Simulation summary

Zn$_{2}$Cd$_{2}$TeSe$_{3}$ (C2, no. 5) by r2SCAN → atomic volume 27.0 A^3/atom
Ra3Al2Ge2 (Immm) by r2SCAN → atomic volume 34.4 A^3/atom
Cu$_{2}$Y$_{2}$Zn$_{2}$As$_{3}$P (Cm, no. 8), (001) in-plane biaxial strain of +2% by r2SCANh+SOC → atomic volume 19.4 A^3/atom
SiSn (P6$_{3}$mc, no. 186), (0001) in-plane biaxial strain of -1% by PET-OMAD-S (machine-learned potential) → atomic volume 26.5 A^3/atom
Zn$_{4}$HgSTe$_{4}$ (R3m, no. 160), uniaxial strain ∥ [1$\bar{1}$00]: +1% by Stillinger-Weber (force field) → atomic volume 27.4 A^3/atom
Cr$_{3}$V$_{33}$B$_{16}$As$_{6}$ (C2, no. 5) by r2SCAN → atomic volume 10.9 A^3/atom
Al$_{2}$Zn$_{3}$ (R$\bar{3}$m, no. 166) by r2SCAN → atomic volume 15.1 A^3/atom
Ba$_{4}$NaB$_{3}$N$_{6}$ (Im$\bar{3}$m, no. 229) by r2SCAN → atomic volume 17.7 A^3/atom; vs experiment: volume = 17.72 Å³/atom (diffraction)